AgGaTe2 [#160]
functional: HSE06
remark: without LO-TO splitting
maximum zone-center phonon frequency (no LO-TO splitting): 236 1/cm

AlSiSbN4 [#146]
functional: PET-MAD-S 1.6 (machine-learned potential)
remark: without LO-TO splitting
maximum zone-center phonon frequency (no LO-TO splitting): 1194 1/cm

SrPb2Bi [#123]
functional: HSE06
remark: without LO-TO splitting
maximum zone-center phonon frequency (no LO-TO splitting): 124 1/cm

Ga2Al3As5 [#119]
functional: PET-OMat-S+D3(BJ) (machine-learned potential)
remark: without LO-TO splitting
maximum zone-center phonon frequency (no LO-TO splitting): 393 1/cm

Ge4AsP3 [#107]
functional: MACE-MPA-0 (machine-learned potential)
remark: without LO-TO splitting
maximum zone-center phonon frequency (no LO-TO splitting): 295 1/cm

As2S2Se [#160]
functional: r2SCAN+D3(BJ)
remark: without LO-TO splitting
maximum zone-center phonon frequency (no LO-TO splitting): 320 1/cm

BaYCuS3 [Cmcm], +1.12% shear strain between [001] and [010]
functional: PBEsol
remark: without LO-TO splitting
maximum zone-center phonon frequency (no LO-TO splitting): 320 1/cm

KCuF2 [#122]
functional: r2SCAN
remark: without LO-TO splitting
maximum zone-center phonon frequency (no LO-TO splitting): 369 1/cm

VTiCN [#160], at 7.5 GPa
functional: GFN1-xTB (tight binding)
remark: without LO-TO splitting
maximum zone-center phonon frequency (no LO-TO splitting): 592 1/cm

SnGeSi [#12], -0.8% biaxial strain in the (100) plane
functional: PBEsol
remark: without LO-TO splitting
maximum zone-center phonon frequency (no LO-TO splitting): 434 1/cm

CuAu-ordered CuGaS2 [P-4m2]
functional: PET-OMAD-S+D3(BJ) (machine-learned potential)
remark: without LO-TO splitting
maximum zone-center phonon frequency (no LO-TO splitting): 349 1/cm
experiment: CuGaS2 (chalcopyrite, I-42d): highest zone-centre phonon 372 cm⁻¹ (Raman spectroscopy)

CsRbPdH4 [#47]
functional: PBEsol
remark: without LO-TO splitting
maximum zone-center phonon frequency (no LO-TO splitting): 1842 1/cm

TlFeF3 [#65]
functional: r2SCAN+U
remark: without LO-TO splitting
maximum zone-center phonon frequency (no LO-TO splitting): 406 1/cm

Sr2LiO2Br [#166]
functional: PBEsol
remark: without LO-TO splitting
maximum zone-center phonon frequency (no LO-TO splitting): 794 1/cm

Pd2AuZn3 [#123]
functional: r2SCAN
remark: without LO-TO splitting
maximum zone-center phonon frequency (no LO-TO splitting): 198 1/cm

P2Te3O11 [#14]
functional: r2SCAN
remark: without LO-TO splitting
maximum zone-center phonon frequency (no LO-TO splitting): 1167 1/cm

pyrochlore Lu2Ru2O7
functional: PBEsol+U
remark: without LO-TO splitting
maximum zone-center phonon frequency (no LO-TO splitting): 731 1/cm

AgCuGa2Se4 [#121]
functional: BEEF-vdW
remark: without LO-TO splitting
maximum zone-center phonon frequency (no LO-TO splitting): 240 1/cm

C12H12Ag2N8Zn [#114]
functional: r2SCAN+rVV10
remark: without LO-TO splitting
maximum zone-center phonon frequency (no LO-TO splitting): 3261 1/cm

Nb4Ni4Si7 [#139]
functional: r2SCAN
remark: without LO-TO splitting
maximum zone-center phonon frequency (no LO-TO splitting): 466 1/cm

InGa3AlN5 [#160], +1.6% biaxial strain in the (0001) plane, other dimensions held
functional: HSE06
remark: without LO-TO splitting
maximum zone-center phonon frequency (no LO-TO splitting): 775 1/cm

SrMnIrO6 [#149]
functional: r2SCAN+U
remark: without LO-TO splitting
maximum zone-center phonon frequency (no LO-TO splitting): 718 1/cm

CdZn5SSe5 [#6]
functional: r2SCAN
remark: without LO-TO splitting
maximum zone-center phonon frequency (no LO-TO splitting): 298 1/cm

Ti3RuZn4 [P4/mmm]
functional: PBEsol
remark: without LO-TO splitting
maximum zone-center phonon frequency (no LO-TO splitting): 293 1/cm